Within r²SCAN+rVV10, orthorhombic SrB2Se6 (space group Cmce) is found to have a shear modulus of 11.4 GPa, a Young's modulus E of 30.3 GPa, a Poisson's ratio of 0.33, a density of 4.41 g/cm3, a hydrostatic bulk modulus of 26.8 GPa and a universal anisotropy index A^U of 3.2. Within r²SCAN shifted to the HSE06 gap, monoclinic RbBeH3 (space group P2_1/c) is found to have a refractive index along the c axis at 589 nm of 1.60, an index of refraction for 589 nm light polarized perpendicular to the bc-plane of 1.61 and a n (E ∥ b, λ = 589 nm) of 1.61. rhombohedral RbSmS2 (space group R-3m) was studied in r²SCAN and r²SCAN+rVV10, where its ion-clamped dielectric constant equals 4.54, its ε0 − ε∞ equals 7.09, its refractive index equals 2.13, its birefringence equals 0.243, its normal-incidence reflectivity from ε∞ equals 0.130 and its electronic polarisability equals 14.6 Å³ per formula unit. orthorhombic Y3Sc3RhSi2 (space group Amm2) was studied in r2SCAN, where its ΔE_hull equals 11 meV per atom, its cohesive energy equals 5.08 eV atom⁻¹ and its density equals 4.57 g/cm3. rhombohedral Ba2Li3Ge (space group R-3m) was studied in PBEsol, where its N(E) within ~0.2 eV of EF equals 1.015 states/eV per atom, its G_VRH equals 5.72 GPa, its E_Hill equals 15.27 GPa, its C11 equals 33.31 GPa, its C12 equals 18.17 GPa and its C13 equals 12.53 GPa. A B_i[0] center in cubic VW (space group Pm-3m) (32-atom cell, W-rich growth conditions) was studied in HSE06 (remark: doubtful: it includes the strain energy of another functional's geometry), where its E_f equals 0.55 eV. BaAg2Te2 (space group Pnma) was studied in r²SCAN+rVV10 shifted to the HSE06 gap, where its computed excess of the optical onset over the energy gap equals 0.05 eV, its direct optical absorption onset E_onset at 10 μm⁻¹ equals 2.09 eV, its absorption coefficient at 589 nm from direct transitions equals 11 per μm and its ideal solar cell efficiency for a 0.5 μm thick absorber with direct absorption only equals 30.5 %. orthorhombic CsSmGeSe4 (space group P2_12_12_1) was studied in r²SCAN+rVV10, where its absolute value of eQV_zz/h at the germanium nucleus equals 10.5 MHz and its highest Ge NQR frequency equals 1.65 MHz. Within PET-OMAD-S (machine-learned potential), orthorhombic Rb2PdO2 (space group Immm) is found to have a K0 of 57 GPa. Within r²SCAN+rVV10, rhombohedral Sr2IrSi (space group R3m) is found to have a K0 of 36 GPa. Within r²SCAN + SOC, cubic FeCoIrGa (space group F-43m) is found to have a Fe orbital moment for magnetization along the a axis of 0.071 μB, a Co orbital moment for magnetization along the a axis of 0.019 μB and an Ir orbital moment for magnetization along the a axis of 0.019 μB. Within r2SCAN, tetragonal SrMg2Ag2 (space group I4/mmm) is found to have a spectral width of the indefinite-permittivity range of 0.00 eV and an avg. Im ε_inter for λ from 800 to 2500 nm of 31. Within TM, FeSi2 (space group Fm-3m) is found to have a volume per atom of 12.6 Å³ per atom. In experiments on FeSi2 (P4/mmm), the volume is 12.88 Å³/atom (diffraction). Within r2SCAN, cubic MnPt7 (space group Fm-3m) is found to have an average on-site harmonic force constant for manganese of 109 N/m and an average on-site harmonic force constant for platinum of 178 N/m. monoclinic TaNb3Co2Ni2 (space group Cm) (m/n superlattice, m = 2, n = 2) was studied in SevenNet-l3i5 (machine-learned potential), where its K0 equals 228 GPa. Within r2SCAN, orthorhombic Mg2AlB6 (space group Pbam) is found to have an unscreened Drude plasma energy of 4.99 eV, a minimum principal-axis bare plasma energy ħω_p,min of 2.67 eV, a ħω of the lowest plasmon of 2.75 eV, an interband threshold energy Eib of 3.85 eV, a width Δ(ħω) of the transparency band above the plasmon of 1.10 eV and a LSPR quality factor −ε′/ε″ (λ = 633 nm) of 0.00. Within PET-MAD-S 1.6+D3(BJ) (machine-learned potential), monoclinic C18H10Cl2N2O4 (space group P2_1/c) (P = 4 GPa) (remark: without LO-TO splitting) is found to have a highest Γ-point phonon frequency of 3280 1/cm. orthorhombic boron nitride (space group Fmm2) was studied in GFN1-xTB (tight binding) (remark: without LO-TO splitting), where its highest Γ-point phonon frequency equals 1255 1/cm. Experiment gives BN (hexagonal, AA' stacking, P63/mmc) a highest zone-centre phonon of 1366 cm⁻¹ (Raman spectroscopy). Within r2SCAN, orthorhombic NaLiPu2S4 (space group Cmcm) is found to have an electron effective mass for density of states calculations of 18 m₀, a NC (300 K) of 2e+21 cm⁻³, an energy offset of the next same-spin conduction band of 0.00 eV, an effective mass of a hole (m*h) of 21 m₀, a mdh* of 23 m₀ and a NV (300 K) of 2.8e+21 cm⁻³. Within r2SCAN, orthorhombic ScCuIn (space group Pmma) is found to have an unscreened Drude plasma energy of 3.09 eV, a minimum principal-axis bare plasma energy ħω_p,min of 1.30 eV, a ħω of the lowest plasmon of 12.73 eV, a LSPR quality factor −ε′/ε″ (λ = 633 nm) of 0.14, a solar absorptance at zero transmittance of 41 % and a daylight transmittance of a 10 nm film of 25 %. Within r²SCAN+rVV10, monoclinic La4SiTe2Se (space group P2/m) is found to have a computed VBM–CBM gap of 0.00 eV. the (100) orthorhombic ErPt surface (space group Pnma) (3.5-Å-thick slab) was studied in PBEsol, where its computed VBM–CBM gap equals 0.00 eV. Within PBEsol, monoclinic cesium tetrafluoroarsenate(III) (space group C2) is found to have an average high-frequency dielectric constant of 2.215 and a static refractive index n(0) averaged over directions of 1.488. an amorphous solid of 12.2% Sc2O3, 22.0% Al2O3, 65.8% SiO2 by moles was studied in r²SCAN+rVV10 (remark: a learned potential made the glass; this method failed its lab check; its conductivities tend to be low), where its harmonic (Allen-Feldman) thermal conductivity at 600 K equals 1.15 W/m·K.